GaAlAs2 (space group P2/m)
functional: r2SCAN
lowest optical phonon at the zone centre (negative if imaginary): 52.25 cm⁻¹
mean linear thermal expansion coefficient at 300 K: 5.957 10⁻⁶/K
mean Grüneisen parameter at 300 K: 0.752
heat capacity at constant pressure at 300 K: 91.16 J/(mol K)
entropy at 298.15 K: 119.56 J/(mol K)

Mg3Y (space group Pm-3m, no. 221)
functional: PBEsol
lowest optical phonon at the zone centre (negative if imaginary): 160.8 cm⁻¹
mean linear thermal expansion coefficient at 300 K: 16.83 10⁻⁶/K
mean Grüneisen parameter at 300 K: 1.306
heat capacity at constant pressure at 300 K: 99.00 J/(mol K)
entropy at 298.15 K: 137.40 J/(mol K)

Al2Ru (space group P4/mmm, no. 123)
functional: r2SCAN
lowest optical phonon at the zone centre (negative if imaginary): 127.8 cm⁻¹
mean linear thermal expansion coefficient at 300 K: 8.384 10⁻⁶/K
mean Grüneisen parameter at 300 K: 1.671
heat capacity at constant pressure at 300 K: 66.18 J/(mol K)
entropy at 298.15 K: 68.67 J/(mol K)
experiment: Al2Ru (orthorhombic TiSi2 type, Fddd): heat capacity 62.01 J/(mol K) (ceramic, 300 K, laser flash)

Mg3RhCd2 (space group P4/mmm, no. 123)
functional: PBEsol
lowest optical phonon at the zone centre (negative if imaginary): 69.48 cm⁻¹
mean linear thermal expansion coefficient at 300 K: 19.24 10⁻⁶/K
mean Grüneisen parameter at 300 K: 1.792
heat capacity at constant pressure at 300 K: 146.40 J/(mol K)
entropy at 298.15 K: 215.28 J/(mol K)

WC-type zirconium monotelluride (ZrTe)
functional: PBEsol
lowest optical phonon at the zone centre (negative if imaginary): 207.6 cm⁻¹
mean linear thermal expansion coefficient at 300 K: 8.286 10⁻⁶/K
mean Grüneisen parameter at 300 K: 1.497
heat capacity at constant pressure at 300 K: 48.20 J/(mol K)
entropy at 298.15 K: 68.30 J/(mol K)

NbAl (space group P21/m)
functional: r2SCAN
lowest optical phonon at the zone centre (negative if imaginary): 162.6 cm⁻¹
mean linear thermal expansion coefficient at 300 K: 7.206 10⁻⁶/K
mean Grüneisen parameter at 300 K: 1.442
heat capacity at constant pressure at 300 K: 45.90 J/(mol K)
entropy at 298.15 K: 51.88 J/(mol K)

BaMg2SbBi (space group P3m1, no. 156)
functional: r2SCAN
lowest optical phonon at the zone centre (negative if imaginary): 61.10 cm⁻¹
mean linear thermal expansion coefficient at 300 K: 13.62 10⁻⁶/K
thermal expansion coefficient across the c axis at 300 K: 12.41 10⁻⁶/K
thermal expansion coefficient along the c axis at 300 K: 16.03 10⁻⁶/K
mean Grüneisen parameter at 300 K: 1.292
heat capacity at constant pressure at 300 K: 121.60 J/(mol K)

W3Mo (space group P4/mmm, no. 123)
functional: r2SCAN
lowest optical phonon at the zone centre (negative if imaginary): 124.2 cm⁻¹
mean linear thermal expansion coefficient at 300 K: 4.504 10⁻⁶/K
thermal expansion coefficient across the c axis at 300 K: 4.378 10⁻⁶/K
thermal expansion coefficient along the c axis at 300 K: 4.757 10⁻⁶/K
mean Grüneisen parameter at 300 K: 1.678
heat capacity at constant pressure at 300 K: 95.80 J/(mol K)

Ba2AlTaO6 (barium aluminum tantalate) (space group P4/mmm, no. 123)
functional: PET-OMAD-S (machine-learned potential)
lowest optical phonon at the zone centre (negative if imaginary): 104.6 cm⁻¹
mean linear thermal expansion coefficient at 300 K: 10.74 10⁻⁶/K
mean Grüneisen parameter at 300 K: 1.989
heat capacity at constant pressure at 300 K: 206.1 J/(mol K)
entropy at 298.15 K: 216.5 J/(mol K)

marcasite-type iron diselenide (FeSe2), under 2 GPa
functional: PBEsol
lowest optical phonon at the zone centre (negative if imaginary): 150.8 cm⁻¹
mean linear thermal expansion coefficient at 300 K: 7.873 10⁻⁶/K
mean Grüneisen parameter at 300 K: 1.483
heat capacity at constant pressure at 300 K: 67.86 J/(mol K)
entropy at 298.15 K: 75.12 J/(mol K)
experiment: FeSe2 (Pnnm) at ambient pressure: heat capacity 72.9 J/(mol K) (298 K), standard entropy 86.79 J/(mol K) (298.15 K, quoted from a thermodynamic data assessment)

CuGa3P2Se2 (space group P-4m2, no. 115)
functional: PBEsol
lowest optical phonon at the zone centre (negative if imaginary): 53.60 cm⁻¹
mean linear thermal expansion coefficient at 300 K: 6.443 10⁻⁶/K
mean Grüneisen parameter at 300 K: 0.825
heat capacity at constant pressure at 300 K: 182.72 J/(mol K)
entropy at 298.15 K: 249.28 J/(mol K)

Ba2CaAl2As4 (space group C2/m, no. 12)
functional: r2SCAN
lowest optical phonon at the zone centre (negative if imaginary): 53.24 cm⁻¹
mean linear thermal expansion coefficient at 300 K: 13.60 10⁻⁶/K
mean Grüneisen parameter at 300 K: 1.274
heat capacity at constant pressure at 300 K: 214.38 J/(mol K)
entropy at 298.15 K: 323.01 J/(mol K)